K3La2CeO6 (space group C2/m) by r2SCAN+U => net magnetic moment μ 0.08 μB/atom
Co2NiSn (space group P4/mmm), on the lattice of Pd2NiSn by WC => net magnetic moment μ 0.58 μB/atom
NiCu2GeP4 (space group P21/c) by r2SCAN+rVV10 => net magnetic moment μ 0.00 μB/atom
FeZr6Cl14 (space group Cmce) by r2SCAN+rVV10 => net magnetic moment μ 0.00 μB/atom
GdCoGa5 (space group P4/mmm) by r2SCAN => net magnetic moment μ 0.00 μB/atom
VFeRuSi (space group F-43m) by r2SCAN => net magnetic moment μ 0.00 μB/atom
CoNiZn2 (space group P4/mmm) by HSE06 => net magnetic moment μ 0.39 μB/atom
Y4MnN5 (space group Pmmm) by r2SCAN => net magnetic moment μ 0.04 μB/atom
Ta9WGa6C2 (space group P312) by r2SCAN => net magnetic moment μ 0.00 μB/atom
La4Ni3Sb8 (space group I-42m) by r2SCAN+rVV10 => net magnetic moment μ 0.00 μB/atom
CoOF (space group P41212) by HSEsol (remark: not the ground state) => net magnetic moment μ 0.67 μB/atom
SrRuO3 (space group Cm) by r2SCAN => net magnetic moment μ 0.00 μB/atom [measured: SrRuO3 (Pnma): net moment = 0.324 μB/atom (roughly, extrapolated to 0 K, by SQUID magnetometry, on a single crystal)]
Ag23Cu(PO4)8 (space group I-4) by HSEsol => net magnetic moment μ 0.00 μB/atom
TaMn7Ni8Sb8 (space group F-43m) by r2SCAN => net magnetic moment μ 1.25 μB/atom
Nb2CrFe3 (space group P63/mmc) by PBEsol => net magnetic moment μ 0.28 μB/atom
VPd2Cu, (110)-oriented film, about 8 Å thick, with Ni for the outermost Cu by r2SCAN (remark: doubtful) => net magnetic moment μ 0.32 μB/atom
HfNbMoS6 (space group R3) by r2SCAN+rVV10 (remark: not the ground state) => net magnetic moment μ 0.31 μB/atom
TaV2O6 (space group P41) by r2SCAN+U => net magnetic moment μ 0.33 μB/atom
MoCo3 (space group P-6m2) by OFR2 => net magnetic moment μ 1.02 μB/atom
MoMn4Al (space group F-43m) by r2SCAN => net magnetic moment μ 0.00 μB/atom
Cs3K2PuF9 (space group P-3m1) by r2SCAN => net magnetic moment μ 0.27 μB/atom
Ni21Si2B6 (space group Fm-3m) by r2SCAN => net magnetic moment μ 0.04 μB/atom
MnSnF6 (space group R-3) by r2SCAN+U => net magnetic moment μ 0.00 μB/atom
YTiMnSi2 (space group I-4m2) by r2SCAN => net magnetic moment μ 0.34 μB/atom